Calculated properties

Calculations on Sn(SCN)2 (stannous thiocyanate) (P-1, no. 2) with hybrid DFT (HSE06) yield a calculated electronic band gap of 3.16 eV. When Sn(SCN)2 (P-1) is measured, the optical gap is 3.37 eV (powder, diffuse reflectance). Calculations on Al2Zn3SeS5 (R3, no. 146) with hybrid DFT (HSE06) yield a calculated electronic band gap of 3.51 eV. With hybrid DFT (HSE06), we obtain for AgNpTiO6 (P-31c) a calculated electronic band gap of 1.88 eV. Calculations on Ba2MgGa2 (Immm) with DFT (r2SCAN) yield a calculated electronic band gap of 0.00 eV. With hybrid DFT (HSE06), we obtain for HfTiWC2 (R3m) a calculated electronic band gap of 0.00 eV. With DFT (r2SCAN), we obtain for Ti5CuBi3 (P63/mcm) a calculated electronic band gap of 0.00 eV. With HISS, we obtain for ZnBaGe (Cmcm, no. 63) a calculated electronic band gap of 0.00 eV. With hybrid DFT (HSE06), we obtain for KPbSCl (R3m) a calculated electronic band gap of 3.06 eV. Calculations on HfTiN2 (R-3m) with hybrid DFT (HSE06) yield a calculated electronic band gap of 0.00 eV. With hybrid DFT (HSE06), we obtain for UBaNaCl6 (P-31c, no. 163) a calculated electronic band gap of 3.35 eV. Calculations on SiGeO4 (I-4) (3 + 3 superlattice) with GW (G0W0 from r2SCAN) yield a calculated electronic band gap of 7.97 eV. Calculations on GaCuOS (P2_1/c, no. 14) with DFT (r2SCAN) yield a calculated electronic band gap of 0.44 eV. With r2SCAN+rVV10, we obtain for ordered K0.5Na2.5P (Immm, no. 71) a calculated electronic band gap of 0.28 eV. Calculations on SiO2 (P1) (+2% uniaxial strain along [100]) with hybrid DFT (HSE06) yield a calculated electronic band gap of 7.53 eV. When unstrained SiO2 (phase not stated) is measured, the band gap is 9.0 eV (300 K). With hybrid DFT (HSE06), we obtain for tetragonal lead monoxide a calculated electronic band gap of 1.89 eV. When PbO (P4/nmm) is measured, the band gap is 1.9 eV (tetragonal, indirect). With MN12-SX, we obtain for Rb3ICl2F6 (C2/m, no. 12) a calculated electronic band gap of 4.34 eV. With hybrid DFT (HSE06), we obtain for Ga2AlAg3O6 (C2/m, no. 12) (+2% uniaxial strain along [001]) a calculated electronic band gap of 2.29 eV. Calculations on the (100) face of Y2NBi (P4/nmm, no. 129) (4.5 Å film) with hybrid DFT (HSE06) yield a calculated electronic band gap of 1.23 eV. With hybrid DFT (HSE06), we obtain for Y3VO7 (C2221) a calculated electronic band gap of 2.93 eV. Calculations on Zn8Mo (I4/mmm, no. 139) with hybrid DFT (HSE06) yield a calculated electronic band gap of 0.00 eV. Calculations on Zn2Mg2STe3 (Pmm2, no. 25) with evGW@r2SCAN yield a calculated electronic band gap of 2.76 eV. Calculations on Cd2MgSe3 (Imm2) with hybrid DFT (HSE06) yield a calculated electronic band gap of 2.14 eV. With hybrid DFT (HSE06), we obtain for MnSnF6 (P312) a calculated electronic band gap of 4.21 eV. Calculations on ordered GaSe0.5S0.5 (R3m, no. 160) (R3m order with 50% unlike pairs) with r2SCAN+D3(BJ) yield a calculated electronic band gap of 1.66 eV.